First-principles data

compound, symmetry, case, functional, remark, mean electron effective mass [electron masses], experiment
hexagonal K2AgCuTe2 (potassium silver copper telluride), "P-6m2, No. 187", -, DFT-PBEsol, -, 0.07, -
tetragonal CSe2 (carbon diselenide), "P4_2/mnm, No. 136", "+1.5% shear, axes [110] and [001]", HSE06+D3, -, 1.23, -
monoclinic Ca5PbS6 (calcium lead sulfide), "C2/m, No. 12", -, DFT (r2SCAN), -, 0.49, -
monoclinic C26H16Te2, "P2/c, No. 13", -, HLE16, -, 5.95, -
tetragonal Ba3Sc2Cu2O5S2, "I4/mmm, No. 139", -, DFT-PBEsol, -, 0.46, -
monoclinic Li5AgO4 (lithium silver oxide), "C2/m, No. 12", -, DFT (r2SCAN), -, 1.01, -
monoclinic C4H6O4, "P2_1/c, No. 14", -, r2SCAN+rVV10, -, 4.60, -
rhombohedral Mg4Ge3Se5Te2, "R3m, No. 160", -, SCAN, -, 0.25, -
orthorhombic Y3As2PO12, "C222, No. 21", -, DFT-PBEsol, -, 0.77, -
Bi2O2Se, I4/mmm, "+1.5% uniaxial strain along [100], other dimensions held", DFT (r2SCAN), doubtful: the result may have an error that comes from the set-up or the analysis, 0.18, "unstrained Bi2O2Se (body-centred tetragonal, I4/mmm): electron mass 0.14 m_e (single crystal, in the basal plane, 10 K, ARPES)"
monoclinic LaLuTa2O8 (lanthanum lutetium tantalum oxide), "C2, No. 5", -, LMBJ, doubtful, 7.02, -
monoclinic Li2LaAlTe4 (lithium lanthanum aluminum telluride), "P2/m, No. 10", -, DFT (r2SCAN), -, 0.58, -
tetragonal NaCe5Te8 (sodium cerium telluride), "I-4, No. 82", -, r2SCAN+rVV10, -, 39.00, -
monoclinic InAl5As5Sb, "Cm, No. 8", -, TASK, doubtful, 0.32, -
CaPdF4, I-4m2, -, DFT (r2SCAN), -, 2.20, -
monoclinic KPrSiS4, "P2_1, No. 4", -, r2SCAN+rVV10, -, 1.30, -
monoclinic CuSbAsO6, "C2/c, No. 15", -, DFT (r2SCAN), -, 4.90, -
monoclinic SeBr3, "Cm, No. 8", -, PBEsol+D3, doubtful, 1.79, -
tetragonal KAlSe2 (potassium aluminum selenide), "I-42d, No. 122", -, vdW-DF3-opt1, -, 0.25, -
Na3Sr2CaSb2Bi, Amm2, -, AM05, -, 0.10, -
tetragonal Fr2KCmF6, "I4/m, No. 87", -, DFT (r2SCAN), -, 0.42, -
monoclinic Rb2LaDySe4 (rubidium lanthanum dysprosium selenide), "P2/m, No. 10", -, r2SCAN+rVV10, -, 0.61, -
monoclinic Ga2AlAs3 (gallium aluminum arsenide), "Cm, No. 8", -, mBJ, -, 0.12, -
Cd2Sn2As2PSb, C2, -, TASK, -, 0.04, -
cubic Pb2AlTaO6 (lead aluminum tantalum oxide), "Fm-3m, No. 225", -, DFT (r2SCAN), -, 0.28, -
triclinic NiBr2F8, "P-1, No. 2", -, r2SCAN+rVV10, -, 11.00, -
MgCd3S2Se2, R3m, -, DFT (r2SCAN), -, 0.15, -
triclinic C13H13ClCuN2O2, "P-1, No. 2", -, r2SCAN+rVV10, -, 43.00, -
AgGa3P2Se2, P-4m2, -, DFT (r2SCAN), -, 0.11, -
monoclinic C8H18N2O4, "C2/m, No. 12", at 1 GPa, optB86b-vdW, doubtful, 2.15, -
orthorhombic InNb4Te8 (indium niobium telluride), "Imm2, No. 44", -, r2SCAN+rVV10, -, 1.10, -
orthorhombic BaAg2SiO3Se, "Cmm2, No. 35", -, DFT-PBEsol, doubtful: the gap is so narrow that the bands may be inverted, 0.31, -